DFT results

[r²SCAN+rVV10] SrCaZnSbAs [Cmc2₁, #36], at 300 K: frequency at 50% cumulative lattice thermal conductivity for 100 nm grains = 51 1/cm, frequency at 90% cumulative lattice thermal conductivity for 100 nm grains = 151 1/cm
[DFT-r2SCAN] Ca₄ScSn₃ [I4/mcm, #140], (100) surface: surface energy γ = 0.9 J/m2
[r²SCAN+U] Ni₄CoO₈ [C2/m, #12]: stiffness coefficient c11 = 332 GPa, stiffness coefficient c12 = 111 GPa, stiffness coefficient c13 = 66.0 GPa, stiffness coefficient c22 = 321 GPa, stiffness coefficient c23 = 69.4 GPa, stiffness coefficient c33 = 152 GPa
[PBEsol with spin–orbit coupling] ε-tantalum mononitride [P-62m, #189]: intrinsic resistivity at 300 K = 12 μΩ cm [experiment: resistivity 128 μΩ cm (ε)]
[DFT-r2SCAN] Hf₂MnCo₃ [P6₃/mmc, #194]: abs(m_spin) on Hf (SOC) = 0.36 μB, abs(m_spin) on Mn (SOC) = 2.82 μB, abs(m_spin) on Co (SOC) = 1.32 μB, total spin magnetic moment with spin-orbit coupling = 5.08 μB per formula unit
[r²SCAN+rVV10] La₂Pt₂Te [I4/mmm, #139]: average volume per atom = 26 A^3/atom
[DFT-r2SCAN] L12 CrPt₃ [Pm-3m, #221]: DOS near EF (about ±0.2 eV) = 1.165 states/eV per atom, mean Fermi speed = 3.468 10⁵ m/s, near-EF spin polarization = 51.24 %, largest atomic spin magnetic moment = 2.921 μB [experiment: ordered moment 2.88 μB (for Cr, polarized neutron diffraction)]
[SCAN] Ca2CuO3 [Immm]: average volume per atom = 12 A^3/atom [experiment: volume 12.56 Å³/atom (diffraction)]
[r²SCAN with spin–orbit coupling] sodium lutetium sulfide (NaLuS₂) [R-3m, #166], positive charge carriers (holes): maximum PF/τ at 300 K with a Seebeck coefficient of at least 100 μV/K in magnitude = 9.3 ×10¹⁰ W/(m K² s)
[DFT-PBEsol] Zn₂PbO₄ [Cmmm, #65]: lowest optical phonon frequency at Γ (imaginary shown as negative) = 67.09 1/cm
[DFT-r2SCAN] Mg₄LaGa₃ [P4/mmm, #123]: E_form = -0.4 eV per atom
[r²SCAN's bands fitted to HSE06's (with spin-orbit coupling)] Bi₂OS₂ [C2/m, #12]: band gap used in the calculation (HSE06 with spin-orbit coupling) = 1.57 eV
[DFT (LDA)] Ta₃Se [Pm-3n, #223]: lowest optical phonon frequency at Γ (imaginary shown as negative) = 84.66 1/cm
[r²SCAN+rVV10] Cs₄Na₂BiP [P-6m2, #187]: calculated Eg^dir = 0.55 eV, calculated band gap in the presence of spin-orbit coupling = 0.18 eV
[DFT-r2SCAN] Sc₃Ru₂PdSn₃ [P-62m, #189]: unscreened Drude ħω_p = 3.62 eV, smallest principal Drude plasma energy ħω_p = 2.73 eV, lowest-energy plasmon = 16.26 eV, total solar absorptance of an opaque surface = 48 %, daylight transmittance of a 10 nm film = 25 %, bandwidth of hyperbolic dispersion = 0.00 eV
[r²SCAN+rVV10] C18H16N2S2 [P-1]: mean C Bader volume = 9.7 Å^3, mean H Bader volume = 6.2 Å^3, mean N Bader volume = 14.7 Å^3, mean S Bader volume = 25.4 Å^3
[DFT-r2SCAN] BaGeO₂S [Cmcm, #63]: density of states effective mass for electrons = 0.52 m_e, Nc at 300 K = 9.3e+18 cm^-3, energy separation between the two lowest conduction bands = 1.01 eV, valence-band hole effective mass = 1.6 m_e, m*_DOS,h = 1.6 m_e, effective density of states in the valence band at 300 K = 5e+19 cm^-3
[r²SCAN with HSE06 band edges] Ti2RhIrAs2 [Pm], O on As's site, site 1a at 0.37 0 0.12 (remark: further charges may be stable): number of singly occupied orbitals in the 0 charge state = 1, number of singly occupied orbitals in the -1 charge state = 0.00, number of singly occupied orbitals in the -2 charge state = 1
[DFT-PBEsol] Ca2CoO3 [P-3m1]: lowest optical phonon frequency at Γ (imaginary shown as negative) = 137.5 1/cm
[DFT-r2SCAN] CuMgF₅ [C2/c, #15], Cu–Mg antisite pair, charge: 0: ΔE for site exchange of a nearby atom pair = 0.75 eV
[DFT-r2SCAN] Ag₂As₃ [C2/m, #12]: pressure coefficient of the band gap dE_g/dP = -24.6 meV/GPa, calculated band gap volume deformation potential = 1.44 eV, calculated derivative of the smallest direct gap with respect to ln V = 2.78 eV, hydrostatic bulk modulus = 58.7 GPa
[DFT-r2SCAN] Ca₂AgAu₄Si₃ [P-4m2, #115]: unscreened Drude ħω_p = 5.11 eV, smallest principal Drude plasma energy ħω_p = 4.75 eV, lowest-energy plasmon = 12.60 eV, plasmonic figure of merit −ε′/ε″ at 633 nm = 0.43, total solar absorptance of an opaque surface = 38 %, daylight transmittance of a 10 nm film = 33 %
[r²SCAN+rVV10] Rb₅Sb₂Br₂ [Cmce, #64]: energy above the convex hull = 24 meV per atom, cohesive energy per atom = 2.58 eV per atom, theoretical density = 3.73 g/cc, ΔHf (incl. SOC) = -1.172 eV per atom
[r²SCAN+rVV10 with HSE06 band edges] Cd₂ZnTe₃ [Cc, #9], Te on the Zn site: (+2/+1) charge transition level above the VBM = 0.13 eV, (+2/+1) charge transition level below the CBM = 1.64 eV, (+1/0) charge transition level above the VBM = 0.56 eV, (+1/0) charge transition level below the CBM = 1.21 eV, (0/-1) charge transition level above the VBM = 1.31 eV, (0/-1) charge transition level below the CBM = 0.46 eV
[DFT-HSE06] PbMg₂Se₂Te [Immm, #71], +2.25% uniaxial strain along [001], other dimensions held: calculated Eg = 1.0 eV
[DFT-r2SCAN] Sr₂SnO₂S₂ [C2/m, #12], at 600 K: cubic anharmonic force as a percentage of the harmonic force at classical thermal displacements = 25, 100 × τ_4ph⁻¹/τ_total⁻¹ for heat-carrying modes = 14, wave-like tunneling share of κL in percent = 13
[DFT-r2SCAN] LaRhSi₂ [Cmcm, #63]: phonon free energy Fph(50 K) = 35 meV per atom, phonon free energy Fph(100 K) = 32 meV per atom, phonon free energy Fph(200 K) = 14 meV per atom, phonon free energy Fph(298 K) = -13 meV per atom, phonon free energy Fph(600 K) = -140 meV per atom, phonon free energy Fph(1000 K) = -367 meV per atom
[DFT-r2SCAN] CaRu2GeAs [I4mm]: colour parameter L* = 73, color coordinate a* = 0.00, color parameter b* = 6, chroma (C*ab) = 6
[r²SCAN+rVV10 shifted to the HSE06 gap] Cs3K2AgBi2 [R-3m]: calculated absorption onset relative to the band gap = 0.40 eV, absorption threshold for vertical transitions at α = 10 μm⁻¹ = 2.00 eV, direct contribution to the absorption coefficient at 589 nm = 13 per μm, limiting efficiency of a 0.5-micrometre-thick solar cell based on the direct absorption spectrum = 20.9 %
[DFT-r2SCAN] Sc₃Co₂Sn₃ [Cmcm, #63]: abs(m_spin) on Co (SOC) = 1.14 μB
[r²SCAN+rVV10] NH₄F·NH₃ [Pca2₁, #29]: calculated Eg = 5.3 eV
[DFT-r2SCAN] Eu₅O₄(SeO₃)₂Br₃ [C2/m, #12]: per-atom electron population of the occupied Br(4p) states = 5.4, normalized first moment of the occupied Br 4p projected density of states about the VBM = -1.25 eV, per-atom electron population of the occupied O(2p) states = 4.8, normalized first moment of the occupied O 2p projected density of states about the VBM = -2.84 eV